{"compound": "wurtzite AlN", "space_group": "P63mc", "system": "Be on Al's site next to Hf on Al's site", "method": "HSE", "remark": "shallow levels aren't counted", "highest stable q [e]": 1, "lowest stable charge state [e]": -1}
{"compound": "CaFe₂Si₂", "space_group": "I4/mmm", "system": "-2% uniaxial strain along [100]", "method": "r²SCAN", "min. optical phonon freq. at Γ (imag. as negative) [cm^-1]": 167.9}
{"compound": "Na8Sb2Po", "space_group": "Immm", "method": "r2SCAN shifted to the HSE06 gap+SOC", "n∞": 2.76, "optical permittivity ε_opt": 7.63, "real refractive index (589 nm)": 3.22, "long-wavelength birefringence": 0.104, "double refraction for 589 nm light": 0.094, "direct absorption onset at α = 1 μm⁻¹ [eV]": 0.90}
{"compound": "Cu3VTe3S", "space_group": "R3m", "system": "Cu vacancy, in the growth that favours it most", "method": "r2SCAN with HSE06 band edges", "formation energy (charge 0, Fermi level at VBM) [eV]": 1.06, "formation energy (charge -1, Fermi level at VBM) [eV]": 1.12}
{"compound": "MgPdBi", "space_group": "F-43m", "method": "r²SCAN", "electron-phonon coupling parameter λep": 0.35, "percentage of the electron-phonon coupling constant λ from the three lowest branches [%]": 53, "SC transition temperature (Tc) [K]": 0.00, "Tc (anisotropic) [K]": 0.00, "electronic heat capacity coefficient renormalised by electron-phonon coupling [mJ/(K² mol of formula units)]": 3.5, "total DOS at the Fermi level (both spins) [per eV per atom]": 0.37}
{"compound": "BaIrO₂", "space_group": "Cmcm", "method": "r²SCAN", "calculated band gap [eV]": 0.00}
{"compound": "Ag₅Zn₂Ga₅", "space_group": "C2/m", "method": "r²SCAN", "width of the hyperbolic region [eV]": 0.00, "mean imaginary dielectric constant ε₂ due to interband transitions at wavelengths of 800 to 2500 nm": 70}
{"compound": "MnAu₃Ga", "space_group": "P2₁/m", "method": "HISS", "density of electronic states g(E) within roughly 0.2 eV on either side of the Fermi level [states/eV per atom]": 0.215, "spin polarization near EF [%]": -5.63, "maximum site-projected spin moment [Bohr magnetons]": 4.554}
{"compound": "LiCrVO₄", "space_group": "Imma", "method": "r2SCAN+U", "formation energy [eV/atom]": -2.44}
{"compound": "NiAs-type NbS", "space_group": "P63/mmc", "system": "-3% biaxial strain in the (10-10) plane", "method": "LAK", "volume per atom [Å^3/atom]": 15.9, "lab value": "unstrained NbS (P63/mmc): volume 15.42 Å³/atom (diffraction)"}
{"compound": "NdTmH₂Br₄", "space_group": "P6̄m2", "method": "r2SCAN+rVV10", "ab-plane hole mass [m0]": 2.4, "m*h,∥c [m0]": 5.1}
{"compound": "Mg14NiMnO16", "space_group": "Pmmm", "method": "r2SCAN+U", "vibrational free energy F_vib at T = 50 K [meV/atom]": 72, "vibrational free energy F_vib at T = 100 K [meV/atom]": 71, "vibrational free energy F_vib at T = 200 K [meV/atom]": 67, "vibrational free energy F_vib at T = 298 K [meV/atom]": 56, "vibrational free energy F_vib at T = 600 K [meV/atom]": -14, "vibrational free energy F_vib at T = 1000 K [meV/atom]": -162}
{"compound": "SnSiSe4", "space_group": "P-42c", "method": "r²SCAN", "ordinary refractive index": 2.618, "refractive index for light polarized along the c axis": 2.653}
{"compound": "CaY₂Cu₂Au", "space_group": "I4mm", "system": "on the lattice of CaY2Pt2Au", "method": "r2SCAN+D3(BJ)-ATM", "density of electronic states g(E) within roughly 0.4 eV on either side of the Fermi level [states/eV per atom]": 0.592}
{"compound": "Ca₄BiNTe", "space_group": "Cmcm", "method": "r2SCAN+rVV10", "single-axis rms displacement u_rms (Ca, 298 K) [Å]": 0.100, "single-axis rms displacement u_rms (Bi, 298 K) [Å]": 0.092, "single-axis rms displacement u_rms (N, 298 K) [Å]": 0.087, "single-axis rms displacement u_rms (Te, 298 K) [Å]": 0.097}
{"compound": "LiNbO3-type ZnTiO3", "space_group": "R3c", "method": "r²SCAN", "single-axis rms displacement u_rms (Zn, 298 K) [Å]": 0.083, "single-axis rms displacement u_rms (Ti, 298 K) [Å]": 0.064, "single-axis rms displacement u_rms (O, 298 K) [Å]": 0.076}
{"compound": "KNdSiS₄", "space_group": "P2₁", "system": "at 300 K", "method": "r2SCAN+rVV10", "grain-interior phonon thermal conductivity parallel to a at 100 nm grain size [W/m-K]": 0.90, "b-axis lattice thermal conductivity of a single 100 nm grain [W/m-K]": 1.0, "intragrain lattice thermal conductivity along c for a grain size of 100 nm [W/m-K]": 0.55}
{"compound": "Cs2RbCmF6", "space_group": "Fm-3m", "method": "r²SCAN", "energy above the convex hull [meV/atom]": 37, "cohesive energy (E_coh) [eV/atom]": 4.54, "density [g cm⁻³]": 4.97, "total magnetization [μB per formula unit]": 7, "formation energy per atom including spin-orbit coupling [eV/atom]": -3.414}
{"compound": "V₅Ga", "space_group": "Cmmm", "method": "r²SCAN", "principal EFG component Vzz at the Ga site [×10²¹ V/m²]": 4.78, "ηQ(Ga)": 0.48, "Ga quadrupolar coupling constant CQ (absolute value) [MHz]": 19.8, "highest Ga NQR frequency [MHz]": 10.2}
{"compound": "CrSn₃Br₂Cl₆", "space_group": "C2/m", "method": "r2SCAN+U+rVV10", "energy separation to the next valence band of the same spin [eV]": 0.66}
{"compound": "LaCu₉Zn₂", "space_group": "I4₁/amd", "method": "r²SCAN", "width of the hyperbolic region [eV]": 0.00, "mean imaginary dielectric constant ε₂ due to interband transitions at wavelengths of 800 to 2500 nm": 59}
{"compound": "Au(001) on top of KBr(001)", "method": "r2SCAN+rVV10", "remark": "this method failed a lab check: a work of adhesion's change between two substrates", "separation work [J m-2]": 0.45, "work of adhesion (limited to the metal's work of cohesion) [J m-2]": 0.45, "angle of contact [degrees]": 133}
{"compound": "La₂Ir₄Ga₃Ge", "space_group": "P4̄m2", "method": "r²SCAN", "G [GPa]": 37.2, "Young's modulus E [GPa]": 103, "Poisson ratio": 0.38, "density [g cm⁻³]": 11.7, "inverse volume compressibility [GPa]": 148, "A^U": 0.04}
{"compound": "LaV(PO₄)₂", "space_group": "C2", "method": "r2SCAN+U", "K0 [GPa]": 95}